First-principles data

When CaPdAuGa2 [P4/nmm] is calculated with r2SCAN meta-GGA, the volume is 19.3 A^3/atom. When M'-YTaO4 [P2/c] (on the r2SCAN structure) is calculated with DD-r²SCANH with spin-orbit coupling, the computed energy band gap is 6.63 eV. Experimentally, it has an optical gap of 5.1 eV (at an unstated temperature, from absorption and luminescence, on a powder). When Ga2SeS2 [Cc] is calculated with r²SCAN + spin-orbit coupling, the valence-band spin splitting is 10 meV, the VB spin-splitting coefficient α is 0.10 eV Å, the conduction-electron spin splitting is 0.00 meV and the k-linear conduction-band spin-splitting coefficient is 0.08 eV Å. When Sn3Bi2Sb6 [R-3m] is calculated with HSE06 with spin-orbit coupling, the computed energy band gap is 0.00 eV. When Na2CaNpBr8 [P2/m] is calculated with r²SCAN+rVV10, the unsigned on-site spin magnetic moment (Np, w/ SOC) is 2.82 μ_B and the net spin moment with SOC is 2.88 μB per formula unit. We ran r2SCAN meta-GGA on double perovskite Sr2YSbO6 and found that its ε∞ is 3.70, its ionic dielectric constant is 12.9, its index of refraction (n) is 1.92, its n_max − n_min is 0.009, its reflectance in the transparent region below the gap is 0.100 and its optical polarizability is 15.9 Å³ per formula unit. We ran r2SCAN meta-GGA on calcite (calcium carbonate) and found that its electric field gradient Vzz at Ca is -1.38 ×10²¹ V/m², its electric field gradient asymmetry η at the calcium nucleus is 0.00, its magnitude of the Ca quadrupole coupling constant is 1.37 MHz, its highest NQR transition frequency for Ca is 0.293 MHz, its electric field gradient Vzz at C is 3.13 ×10²¹ V/m² and its electric field gradient asymmetry η at the carbon nucleus is 0.00. When it is measured, the quadrupole coupling is 1.39 MHz (for Ca, give or take 0.1, for ⁴³Ca, by nuclear magnetic resonance). We ran r²SCAN+rVV10 on CdZnSe2 [I-42d] and found that its E_form is -0.77 eV atom⁻¹. When the point defect Sr_W in SrWON2 [P1] (Wyck. 1a, frac. coords. 0.64 0.62 0.11) is calculated with r²SCAN with HSE06 band edges (remark: further charges may be stable), the unpaired electron count at charge 0 is 0.00, the unpaired electron count at charge -1 is 1, the unpaired electron count at charge -2 is 0.00 and the unpaired electron count at charge -4 is 0.00. When monoclinic carbon tetrabromide [C2/c] (at p = 2 GPa) is calculated with r²SCAN+D3(BJ), the volume is 25.8 A^3/atom. In experiments on CBr4 (C2/c) at ambient pressure, the volume is 31.88 Å³/atom (diffraction). We ran r2SCAN meta-GGA on LaPdAgSn2 [P4/nmm] (remark: metallic, and in good metals electrons carry most of the heat) and found that its ratio of bulk modulus to shear modulus is 2.84, its longitudinal sound velocity is 3.93 km/s, its transverse speed of sound is 1.92 km/s, its mean acoustic wave velocity is 2.16 km/s, its θ_Debye is 224 K and its κL,min is 0.53 W m⁻¹ K⁻¹. When La2Rh4InGe3 [P-4m2] is calculated with r2SCAN meta-GGA, the free-carrier plasma frequency is 3.77 eV, the rms band velocity at the Fermi level is 4.03 ×10⁵ m/s, the resistivity–mean free path product (ρλ) is 15.2 ×10⁻¹⁶ Ω m², the plasma frequency along the direction where it is lowest is 2.60 eV, the largest intraband plasma frequency is 4.23 eV and the ρλ product along the best axis is 12.2 ×10⁻¹⁶ Ω m².